LiBaMnO$_3$ [Cmcm] by HSE06 hybrid DFT → sizes of the largest moments within atomic spheres (Mn) 3.23 μB, sizes of the largest moments within atomic spheres (O) 0.11 μB
NaTcO(AsO$_4$) [C2/c] by Slack's formula on r2SCAN's elastic constants → lattice thermal conductivity at 300 K by Slack's formula 4.7 W/(m K)
CsI, I migration by the vacancy mechanism, CsCl-type, charge +1 by CCSD(T) embedded in RPA+ (remark: not checked against measurements) → migration barrier (one hop, over the shortest distance, 4.62 Å) 0.31 eV
TaCo [Pmma] by r2SCAN+SOC → density of states within about 0.4 eV of the Fermi level 0.959 states/eV per atom
Ca2Co2Sn2C [C2/m] by r2SCAN meta-GGA → elastic constant (C46) 4.9 GPa
YCo$_{12}$B$_6$ [R-3m] by r2SCAN with spin–orbit coupling → spin magnetisation 0.61 T; vs experiment: net moment 0.278 μB/atom
Au$_2$S [Pn-3m], electrons as charge carriers by r2SCAN with spin–orbit coupling → Seebeck coefficient at 600 K (doping 1e+18 per cm³) -570 μV/K, Seebeck coefficient at 600 K (doping 1e+19 per cm³) -377 μV/K, Seebeck coefficient at 600 K (doping 1e+20 per cm³) -209 μV/K, Seebeck coefficient at 600 K (doping 1e+21 per cm³) -82 μV/K
NiPt$_6$Zn [P4/mmm] by r2SCAN meta-GGA → magnetic moment 0.0 μB per atom
MnFeCo$_2$ [Fm-3m] by r2SCAN meta-GGA → magnetisation μ0M in r2SCAN 2.31 T
Ba$_2$Au$_4$Ge$_3$As [P-4m2] by r2SCAN meta-GGA → reflectance (450 nm) 48 %, reflectance (550 nm) 46 %, reflectance (633 nm) 51 %, reflectance (650 nm) 53 %
ScMg$_2$Co [P4mm] by r2SCAN meta-GGA → states at the Fermi level 0.42 per eV per atom
Bi3ScS6 [R-3] by r2SCAN+rVV10 → percent change of axes for 1 percent of volume (a) 0.43, percent change of axes for 1 percent of volume (c) 0.14
PdC [Cmmm] by r2SCAN+rVV10 → volume 15 Å³ per atom
LaCrTaO$_6$ [P-31c] by r2SCAN+U → magnetisation 0.20 T
Hg3CdSe4 [Pmn21], interstitial Hg by a hydrogen-like model (on r2SCAN's band mass) (remark: a hydrogen-like estimate) → defect's donor level, below the conduction-band bottom 0.00 eV
KLi4NbO5 [P-1], K vacancy, in the growth that favours it most by r2SCAN with HSE06 band edges (remark: further charges may be stable) → formation energy with Fermi level at valence band top (charge 0) 1.30 eV, formation energy with Fermi level at valence band top (charge -1) 2.50 eV